1. AgInAl4Te8 (C2): r2SCAN+rVV10 and r2SCAN elastic stiffness C44 26.0 GPa, elastic stiffness C55 13.2 GPa, elastic stiffness C66 26.5 GPa, elastic stiffness C15 0.6 GPa, elastic stiffness C25 0.1 GPa, elastic stiffness C35 -0.5 GPa
2. GaAl2C (P63/mmc): DFT-PBEsol (remark: without LO-TO splitting) highest-frequency Γ mode without LO–TO splitting 612 cm-1
3. KBaHgBi (F-43m): DFT (r2SCAN) lowest ω_opt(Γ) (< 0 if imaginary) 38.85 cm-1, κ_l,avg (300 K) 0.512 W m⁻¹ K⁻¹, orientation-averaged phonon thermal conductivity at room temperature for isotopically pure material 0.513 W m⁻¹ K⁻¹
4. C17H12N2O3 (Cc): r2SCAN+rVV10 E_f -0.18 eV per atom
5. Ca2HfTiO6 (P2_1/c), electron transport: r2SCAN + SOC thermoelectric power (TEP) at 900 K with doping of 1e+18 per cubic centimetre -800 uV/K, thermoelectric power (TEP) at 900 K with doping of 1e+19 per cubic centimetre -602 uV/K, thermoelectric power (TEP) at 900 K with doping of 1e+20 per cubic centimetre -404 uV/K, thermoelectric power (TEP) at 900 K with doping of 1e+21 per cubic centimetre -210 uV/K
6. In5Ga2N7 (P2_1): DD-RSH-CAM with spin-orbit coupling calculated E_gap 1.25 eV
7. TmRh3C (Pm-3m), neutral Tm vacancy, Tm-rich: DFT (r2SCAN) E_f (unrelaxed) 5.03 eV, change in total magnetization ΔM (4f moments not counted) 0.0 Bohr magnetons
8. CsGdMgTe3 (Cmcm): r2SCAN+rVV10 shifted to the HSE06 gap calculated energy difference ΔE (absorption onset minus band gap) 0.26 eV, absorption threshold for vertical transitions at α = 10 μm⁻¹ 2.90 eV, α_dir(589 nm) 0.00 per μm, photovoltaic efficiency limit of a 0.5 μm film from direct optical transitions 9.0 %
9. Sr2Pd3AuGa4 (P-4m2): DFT (r2SCAN) E_f -0.71 eV per atom
10. double perovskite Ca3WO6, +1.2% biaxial strain parallel to (100): r2SCAN+D3(BJ)-ATM mean atomic volume 12.9 Å³ per atom; vs observed: unstrained Ca3WO6 (P21/c): volume 12.91 Å³/atom (diffraction)
11. La6IrO12 (R-3): PBEsol+SOC maximum spin magnetic moment on a single atom 1.302 Bohr magnetons, max. abs. orbital moment on a single atom 0.116 Bohr magnetons
12. K2Li4AsSb (Pmm2): PET-MAD-S 1.6 (machine-learned potential) VRH shear modulus G 14.82 GPa, Hill-averaged Young's modulus 35.98 GPa, VRH Poisson's ratio 0.214, longitudinal wave speed c_L in a polycrystal 4.034 km/s, aggregate shear-wave velocity V_S 2.433 km/s, Debye temperature from elastic constants 273.5 K
13. PbCdSnS3 (P3m1): SevenNet-0 (machine-learned potential) E_f -0.48 eV per atom
14. In2O(AsO4) (P-1): r2SCAN shifted to the HSE06 gap n(589 nm) at 21° from c 2.04, refractive index n for 589 nm light polarised nearly normal to the b–c plane 2.07, index of refraction at 8° to the b-axis for a wavelength of 589 nm 2.35
15. Ca5Pb9MnSi9O33 (P-6): r2SCAN+U B_0 48 GPa
16. CaY2Mg3 (P4/mmm): DFT (r2SCAN) imaginary part of the interband dielectric function at 0.5 eV 66, imaginary part of the interband dielectric function at 0.75 eV 38, imaginary part of the interband dielectric function at 1 eV 17, imaginary part of the interband dielectric function at 1.25 eV 16, imaginary part of the interband dielectric function at 1.5 eV 17, imaginary part of the interband dielectric function at 2 eV 14